Computed values

With DFT-r2SCAN, we obtain for Ba2RhNbO6 in Fm-3m a lowest optical phonon frequency at Γ (imaginary shown as negative) of 124.8 cm^-1, a linear CTE α_avg (300 K) of 7.446 10⁻⁶/K, a heat-capacity-weighted average of the mode Grüneisen parameters at room temperature of 1.572, a Cp at room temperature of 202.0 J/(mol K) and an entropy at 298.15 K of 214.5 J/(mol K).
With PET-OMAD-S (machine-learned potential), we obtain for ordered Hf0.75Ti0.25C in No. 47 a lowest optical phonon frequency at Γ (imaginary shown as negative) of 131.9 cm^-1, a linear CTE α_avg (300 K) of 6.236 10⁻⁶/K, a heat-capacity-weighted average of the mode Grüneisen parameters at room temperature of 1.640, a Cp at room temperature of 38.00 J/(mol K) and an entropy at 298.15 K of 38.16 J/(mol K).
When BaMoO4 (I41/a) is measured, the linear thermal expansion coefficient is 8.53 10⁻⁶/K (powder, 298 to 1273 K, high-temperature X-ray diffraction), the heat capacity is 114.7 J/(mol K) (298 K) and the standard entropy is 144.3 J/(mol K) (298 K). Calculations on BaMoO4 in No. 11 with DFT-PBEsol yield a lowest optical phonon frequency at Γ (imaginary shown as negative) of 46.98 cm^-1, a mean electronic dielectric constant ε∞ of 3.575, a linear CTE α_avg (300 K) of 19.09 10⁻⁶/K, a heat-capacity-weighted average of the mode Grüneisen parameters at room temperature of 1.043, a Cp at room temperature of 118.92 J/(mol K) and an entropy at 298.15 K of 160.14 J/(mol K).
With DFT-r2SCAN, we obtain for SnPtSe4 in No. 74 a lowest optical phonon frequency at Γ (imaginary shown as negative) of 60.00 cm^-1, a linear CTE α_avg (300 K) of 6.928 10⁻⁶/K, a heat-capacity-weighted average of the mode Grüneisen parameters at room temperature of 0.550, a Cp at room temperature of 142.86 J/(mol K) and an entropy at 298.15 K of 214.26 J/(mol K).
Calculations on CaLaAuCu in No. 216 with PET-OMAD-S (machine-learned potential) yield a lowest optical phonon frequency at Γ (imaginary shown as negative) of 63.71 cm^-1, a linear CTE α_avg (300 K) of 14.45 10⁻⁶/K, a heat-capacity-weighted average of the mode Grüneisen parameters at room temperature of 1.472, a Cp at room temperature of 99.56 J/(mol K) and an entropy at 298.15 K of 189.24 J/(mol K).
With DFT-PBEsol, we obtain for NaAlGe in F-43m a lowest optical phonon frequency at Γ (imaginary shown as negative) of 239.4 cm^-1, a linear CTE α_avg (300 K) of 17.32 10⁻⁶/K, a heat-capacity-weighted average of the mode Grüneisen parameters at room temperature of 1.370, a Cp at room temperature of 70.56 J/(mol K) and an entropy at 298.15 K of 88.77 J/(mol K).
Calculations on RuPtP in No. 216 with DFT (LDA) yield a lowest optical phonon frequency at Γ (imaginary shown as negative) of 218.0 cm^-1, a linear CTE α_avg (300 K) of 7.134 10⁻⁶/K, a heat-capacity-weighted average of the mode Grüneisen parameters at room temperature of 2.208, a Cp at room temperature of 68.94 J/(mol K) and an entropy at 298.15 K of 84.99 J/(mol K).
Calculations on K2YRuO6 in No. 225 with DFT-r2SCAN yield a lowest optical phonon frequency at Γ (imaginary shown as negative) of 106.6 cm^-1, a linear CTE α_avg (300 K) of 6.080 10⁻⁶/K, a heat-capacity-weighted average of the mode Grüneisen parameters at room temperature of 0.975, a Cp at room temperature of 206.2 J/(mol K) and an entropy at 298.15 K of 227.4 J/(mol K).
Calculations on Ag2AuIn in No. 123 with DFT-PBEsol yield a lowest optical phonon frequency at Γ (imaginary shown as negative) of 75.10 cm^-1, a linear CTE α_avg (300 K) of 19.62 10⁻⁶/K, a heat-capacity-weighted average of the mode Grüneisen parameters at room temperature of 2.913, a Cp at room temperature of 103.72 J/(mol K) and an entropy at 298.15 K of 186.76 J/(mol K).
With DFT-PBEsol, we obtain for Sr2CaS3 in No. 164 a lowest optical phonon frequency at Γ (imaginary shown as negative) of 92.54 cm^-1, a linear CTE α_avg (300 K) of 13.35 10⁻⁶/K, a CTE perpendicular to c at room temperature of 13.41 10⁻⁶/K, a c-axis coefficient of thermal expansion (CTE) at room temperature of 13.21 10⁻⁶/K, a heat-capacity-weighted average of the mode Grüneisen parameters at room temperature of 1.443 and a Cp at room temperature of 143.16 J/(mol K).
With DFT-PBEsol, we obtain for SrCuSeF in P4/nmm a lowest optical phonon frequency at Γ (imaginary shown as negative) of 49.52 cm^-1, a linear CTE α_avg (300 K) of 21.38 10⁻⁶/K, a heat-capacity-weighted average of the mode Grüneisen parameters at room temperature of 1.931, a Cp at room temperature of 97.84 J/(mol K) and an entropy at 298.15 K of 144.68 J/(mol K).
Calculations on ordered Mg0.8Cd0.2Te in No. 119 with DFT-r2SCAN yield a lowest optical phonon frequency at Γ (imaginary shown as negative) of 34.25 cm^-1, a heat-capacity-weighted average of the mode Grüneisen parameters at room temperature of 0.477, a Cp at room temperature of 47.36 J/(mol K) and an entropy at 298.15 K of 80.70 J/(mol K).
Calculations on W3Cr in No. 223 with DFT-r2SCAN yield a lowest optical phonon frequency at Γ (imaginary shown as negative) of 106.0 cm^-1, a linear CTE α_avg (300 K) of 4.691 10⁻⁶/K, a heat-capacity-weighted average of the mode Grüneisen parameters at room temperature of 1.666, a Cp at room temperature of 95.00 J/(mol K) and an entropy at 298.15 K of 124.36 J/(mol K).
With DFT-r2SCAN, we obtain for MoAs2 in No. 12 (started as C2) a lowest optical phonon frequency at Γ (imaginary shown as negative) of 141.7 cm^-1, a linear CTE α_avg (300 K) of 8.178 10⁻⁶/K, a heat-capacity-weighted average of the mode Grüneisen parameters at room temperature of 1.602, a Cp at room temperature of 70.98 J/(mol K) and an entropy at 298.15 K of 87.90 J/(mol K).
With PET-OMAD-S (machine-learned potential), we obtain for TiWRu6 in P4/mmm a lowest optical phonon frequency at Γ (imaginary shown as negative) of 115.7 cm^-1, a linear CTE α_avg (300 K) of 8.277 10⁻⁶/K, a heat-capacity-weighted average of the mode Grüneisen parameters at room temperature of 2.442, a Cp at room temperature of 192.40 J/(mol K) and an entropy at 298.15 K of 262.00 J/(mol K).
With DFT-PBEsol, we obtain for SnGeSi2O8 in Cmm2 a lowest optical phonon frequency at Γ (imaginary shown as negative) of 164.6 cm^-1, a mean electronic dielectric constant ε∞ of 3.991, a linear CTE α_avg (300 K) of 5.066 10⁻⁶/K, a heat-capacity-weighted average of the mode Grüneisen parameters at room temperature of 1.231, a Cp at room temperature of 198.2 J/(mol K) and an entropy at 298.15 K of 150.1 J/(mol K).
With DFT-PBEsol, we obtain for IrGa2 in No. 225 a lowest optical phonon frequency at Γ (imaginary shown as negative) of 170.8 cm^-1, a linear CTE α_avg (300 K) of 7.843 10⁻⁶/K, a heat-capacity-weighted average of the mode Grüneisen parameters at room temperature of 1.504, a Cp at room temperature of 73.23 J/(mol K) and an entropy at 298.15 K of 114.48 J/(mol K).
Measurements on RuTe2 (Pa-3) at ambient pressure find a heat capacity of 72.42 J/(mol K) (powder, 298.15 K, adiabatic calorimetry) and a standard entropy of 94.95 J/(mol K) (powder, 298.15 K, adiabatic calorimetry). With DFT-PBEsol, we obtain for pyrite-type RuTe2 (at 2 GPa) a lowest optical phonon frequency at Γ (imaginary shown as negative) of 101.3 cm^-1, a linear CTE α_avg (300 K) of 6.409 10⁻⁶/K, a heat-capacity-weighted average of the mode Grüneisen parameters at room temperature of 1.508, a Cp at room temperature of 71.19 J/(mol K) and an entropy at 298.15 K of 95.31 J/(mol K).
In the lab, P (complex cubic, I-43m) shows a linear thermal expansion coefficient of 125 10⁻⁶/K (293 K). In the lab, P (phase not stated) shows a heat capacity of 23.824 J/(mol K) (298 K, crystalline reference form). In the lab, P (red, triclinic) shows a standard entropy of 22.8 J/(mol K) (298.15 K). In the lab, P (white phosphorus, I-43m) shows a Grüneisen parameter of 1.28 (derived from expansion, compressibility and heat capacity). With PET-OMAD-S (machine-learned potential), we obtain for A7 P in R-3m a lowest optical phonon frequency at Γ (imaginary shown as negative) of 237.2 cm^-1, a linear CTE α_avg (300 K) of 17.83 10⁻⁶/K, a heat-capacity-weighted average of the mode Grüneisen parameters at room temperature of 1.470, a Cp at room temperature of 22.07 J/(mol K) and an entropy at 298.15 K of 21.37 J/(mol K).
Calculations on FeSbS in No. 14 with DFT-r2SCAN yield a lowest optical phonon frequency at Γ (imaginary shown as negative) of 109.4 cm^-1, a linear CTE α_avg (300 K) of 8.297 10⁻⁶/K, a heat-capacity-weighted average of the mode Grüneisen parameters at room temperature of 1.456, a Cp at room temperature of 66.33 J/(mol K) and an entropy at 298.15 K of 72.18 J/(mol K).
With PET-OMAD-S (machine-learned potential), we obtain for HfSeH2 in R3m a lowest optical phonon frequency at Γ (imaginary shown as negative) of 184.4 cm^-1, a linear CTE α_avg (300 K) of 3.607 10⁻⁶/K, a CTE perpendicular to c at room temperature of 3.716 10⁻⁶/K, a c-axis coefficient of thermal expansion (CTE) at room temperature of 3.389 10⁻⁶/K, a heat-capacity-weighted average of the mode Grüneisen parameters at room temperature of 0.652 and a Cp at room temperature of 56.72 J/(mol K).
With PET-OMAD-S (machine-learned potential), we obtain for Hf3N4 in C2/m a lowest optical phonon frequency at Γ (imaginary shown as negative) of 91.86 cm^-1, a linear CTE α_avg (300 K) of 5.872 10⁻⁶/K, a heat-capacity-weighted average of the mode Grüneisen parameters at room temperature of 1.459, a Cp at room temperature of 132.93 J/(mol K) and an entropy at 298.15 K of 143.15 J/(mol K).
Calculations on Pt2Mo-type MoNi2 in Immm with DFT-PBEsol yield a lowest optical phonon frequency at Γ (imaginary shown as negative) of 161.2 cm^-1, a linear CTE α_avg (300 K) of 8.199 10⁻⁶/K, a heat-capacity-weighted average of the mode Grüneisen parameters at room temperature of 1.938, a Cp at room temperature of 71.67 J/(mol K) and an entropy at 298.15 K of 85.77 J/(mol K).
Calculations on CdPt3O6 in No. 65 with DFT-PBEsol yield a lowest optical phonon frequency at Γ (imaginary shown as negative) of 105.1 cm^-1, a linear CTE α_avg (300 K) of 5.093 10⁻⁶/K, a heat-capacity-weighted average of the mode Grüneisen parameters at room temperature of 1.266, a Cp at room temperature of 185.4 J/(mol K) and an entropy at 298.15 K of 188.0 J/(mol K).